Calculated properties

crystal; space group; system; method; remark; result; measured
Cs3OsO4; I4/mmm; -; PBEsol+SOC; -; "largest local spin magnetic moment μ_spin 0.547 μ_B; highest atom-resolved orbital moment m_L in absolute value 0.321 μ_B"; -
MgCoSn2O6; R3; -; DFT (r2SCAN); -; largest local spin magnetic moment μ_spin 2.634 μ_B; -
NaHf2VF11; C2/m; -; WC; -; largest local spin magnetic moment μ_spin 2.742 μ_B; -
Gd3Na2InS6; C2/m; -; v2-sregTM; -; largest local spin magnetic moment μ_spin 6.792 μ_B; -
Ba2LaRuO6; R-3; +2% uniaxial strain along [0001]; DFT (r2SCAN); -; "largest local spin magnetic moment μ_spin 2.102 μ_B; energy relative to the unstrained structure 1.762 meV atom⁻¹; stress along the uniaxial loading direction (positive for tension) 1.829 GPa"; unstrained Ba2LaRuO6 (P-1): ordered moment 1.96 μB (powder, for Ru, neutron diffraction)
CoRuF6; R-3; at 3 GPa; r2SCAN+rVV10; -; largest local spin magnetic moment μ_spin 2.790 μ_B; -
TiPt4Se8Te2; P3m1; -; HSE06+D3(BJ); -; largest local spin magnetic moment μ_spin 0.076 μ_B; -
FrCrSe2; R-3m; (11-20) surface plane, d_slab = 3.9 Å; HISS; -; largest local spin magnetic moment μ_spin 3.225 μ_B; -
Ca5VO6; C2/m; -1% uniaxial strain along [010]; DFT (PBEsol); not the ground state; "largest local spin magnetic moment μ_spin 2.241 μ_B; energy relative to the unstrained structure 0.788 meV atom⁻¹; stress along the uniaxial loading direction (positive for tension) -1.998 GPa"; -
C5H10N2NiO8; P-1; at 2 GPa; r2SCAN+rVV10; -; largest local spin magnetic moment μ_spin 1.706 μ_B; -
CaCoTeO5; C2/c; (110) surface plane, d_slab = 10.1 Å; DFT (PBEsol); -; largest local spin magnetic moment μ_spin 2.393 μ_B; -
W2MoVTe8; P3m1; -; DFT (LDA); -; largest local spin magnetic moment μ_spin 0.702 μ_B; -
iron thiogallate; P-42m; -; r2SCAN+SOC; not the ground state; "largest local spin magnetic moment μ_spin 3.394 μ_B; highest atom-resolved orbital moment m_L in absolute value 0.064 μ_B"; -
Gd2V2O7; P-1; -; DFT (PBEsol); not the ground state; largest local spin magnetic moment μ_spin 6.862 μ_B; -
Mg2NiO3; P-3m1; -; DFT (LDA); -; largest local spin magnetic moment μ_spin 1.512 μ_B; -
PbMnZnF6; P312; -; DFT (PBEsol); -; largest local spin magnetic moment μ_spin 4.435 μ_B; -
NdSH; P4/nmm; -; HLE17; -; largest local spin magnetic moment μ_spin 2.971 μ_B; -
KNaRu2O6; C2/c; Sr_K, 1 out of 4; DFT (r2SCAN); not the ground state; largest local spin magnetic moment μ_spin 0.497 μ_B; -
wurtzite manganese telluride; -; biaxial ε_∥ = +2%, (10-10) plane; LAK; not the ground state; largest local spin magnetic moment μ_spin 4.456 μ_B; MnTe (P63/mmc): ordered moment 4.62 μB (for Mn, at 2 K, by neutron diffraction, on a single crystal)
Cs2MoF5; P4/mmm; +1.5% equibiaxial strain in (001), other strain components zero; r2SCAN+SOC; not the ground state; "largest local spin magnetic moment μ_spin 2.559 μ_B; highest atom-resolved orbital moment m_L in absolute value 0.059 μ_B"; -
RbErO2; R-3m; -; DFT (r2SCAN); -; largest local spin magnetic moment μ_spin 2.954 μ_B; -
Ba2MnAs2O8; P-1; -; DFT (PBEsol); -; largest local spin magnetic moment μ_spin 4.140 μ_B; -
CoMnO3; R3; -; hybrid DFT (HSE06); doubtful: the result may owe much to the strain of another method's geometry; largest local spin magnetic moment μ_spin 2.255 μ_B; -
KRuO3; P21/c; -; hybrid DFT (HSE06); -; largest local spin magnetic moment μ_spin 0.494 μ_B; -